Simulation summary

When Nd2O2Se (P-3m1) is calculated with DFT (r2SCAN), the phonon entropy at 50 K is 11.5 J/(mol K), the phonon entropy at 100 K is 41.5 J/(mol K), the phonon entropy at 200 K is 97.0 J/(mol K), the phonon entropy at 298 K is 138.0 J/(mol K), the phonon entropy at 600 K is 219.5 J/(mol K) and the phonon entropy at 1000 K is 281.5 J/(mol K).
We ran DFT (r2SCAN) on cubic diamond (carbon) (C) and found that its phonon entropy at 50 K is 0.0 J/(mol K), its phonon entropy at 100 K is 0.1 J/(mol K), its phonon entropy at 200 K is 0.7 J/(mol K), its phonon entropy at 298 K is 2.3 J/(mol K), its phonon entropy at 600 K is 9.9 J/(mol K) and its phonon entropy at 1000 K is 19.5 J/(mol K). As measured, it has a standard entropy of 2.4 J/(mol K) (298.15 K, evaluated table of thermochemical data).
When IrSiS (P21/c) is calculated with DFT (r2SCAN), the phonon entropy at 50 K is 3.6 J/(mol K), the phonon entropy at 100 K is 15.6 J/(mol K), the phonon entropy at 200 K is 43.5 J/(mol K), the phonon entropy at 298 K is 66.6 J/(mol K), the phonon entropy at 600 K is 114.3 J/(mol K) and the phonon entropy at 1000 K is 151.5 J/(mol K).
We ran DFT (r2SCAN) on CuIrF6 (#2) and found that its phonon entropy at 50 K is 16.8 J/(mol K), its phonon entropy at 100 K is 54.4 J/(mol K), its phonon entropy at 200 K is 129.6 J/(mol K), its phonon entropy at 298 K is 189.6 J/(mol K), its phonon entropy at 600 K is 315.2 J/(mol K) and its phonon entropy at 1000 K is 413.6 J/(mol K).
When zircon-type terbium vanadate (TbVO4) is calculated with DFT (r2SCAN), the phonon entropy at 50 K is 7.8 J/(mol K), the phonon entropy at 100 K is 31.2 J/(mol K), the phonon entropy at 200 K is 80.4 J/(mol K), the phonon entropy at 298 K is 120.6 J/(mol K), the phonon entropy at 600 K is 208.2 J/(mol K) and the phonon entropy at 1000 K is 280.2 J/(mol K).
We ran DFT (r2SCAN) on Cu3CrS4 (P-43m) and found that its phonon entropy at 50 K is 24.8 J/(mol K), its phonon entropy at 100 K is 73.6 J/(mol K), its phonon entropy at 200 K is 164.0 J/(mol K), its phonon entropy at 298 K is 231.2 J/(mol K), its phonon entropy at 600 K is 362.4 J/(mol K) and its phonon entropy at 1000 K is 462.4 J/(mol K).
We ran DFT (r2SCAN) on AgInSnS4 (#74) and found that its phonon entropy at 50 K is 30.8 J/(mol K), its phonon entropy at 100 K is 81.9 J/(mol K), its phonon entropy at 200 K is 168.7 J/(mol K), its phonon entropy at 298 K is 230.3 J/(mol K), its phonon entropy at 600 K is 347.2 J/(mol K) and its phonon entropy at 1000 K is 435.4 J/(mol K).
We ran DFT (r2SCAN) on Y-123 (yttrium barium copper oxide) (Ba2YCu3O7) and found that its phonon entropy at 50 K is 23 J/(mol K), its phonon entropy at 100 K is 87 J/(mol K), its phonon entropy at 200 K is 217 J/(mol K), its phonon entropy at 298 K is 320 J/(mol K), its phonon entropy at 600 K is 526 J/(mol K) and its phonon entropy at 1000 K is 688 J/(mol K).
We ran r²SCAN+rVV10 on CrPSe3S (#12) and found that its phonon entropy at 50 K is 22.8 J/(mol K), its phonon entropy at 100 K is 63.6 J/(mol K), its phonon entropy at 200 K is 133.2 J/(mol K), its phonon entropy at 298 K is 184.2 J/(mol K), its phonon entropy at 600 K is 282.0 J/(mol K) and its phonon entropy at 1000 K is 357.0 J/(mol K).
When Cu2CdSiTe2S2 (#5) is calculated with DFT (r2SCAN), the phonon entropy at 50 K is 44.0 J/(mol K), the phonon entropy at 100 K is 111.2 J/(mol K), the phonon entropy at 200 K is 214.4 J/(mol K), the phonon entropy at 298 K is 285.6 J/(mol K), the phonon entropy at 600 K is 418.4 J/(mol K) and the phonon entropy at 1000 K is 519.2 J/(mol K).
We ran DFT (r2SCAN) on LuRhO3 perovskite and found that its phonon entropy at 50 K is 9.5 J/(mol K), its phonon entropy at 100 K is 29.5 J/(mol K), its phonon entropy at 200 K is 70.0 J/(mol K), its phonon entropy at 298 K is 104.5 J/(mol K), its phonon entropy at 600 K is 180.0 J/(mol K) and its phonon entropy at 1000 K is 241.0 J/(mol K).
We ran r²SCAN+rVV10 on trigonal magnesium bismuthide (Mg3Bi2) and found that its phonon entropy at 50 K is 38.0 J/(mol K), its phonon entropy at 100 K is 87.0 J/(mol K), its phonon entropy at 200 K is 158.5 J/(mol K), its phonon entropy at 298 K is 205.0 J/(mol K), its phonon entropy at 600 K is 290.0 J/(mol K) and its phonon entropy at 1000 K is 353.5 J/(mol K). Experiment gives Mg3Bi2 (P-3m1) a standard entropy of 191.9 J/(mol K) (298 K).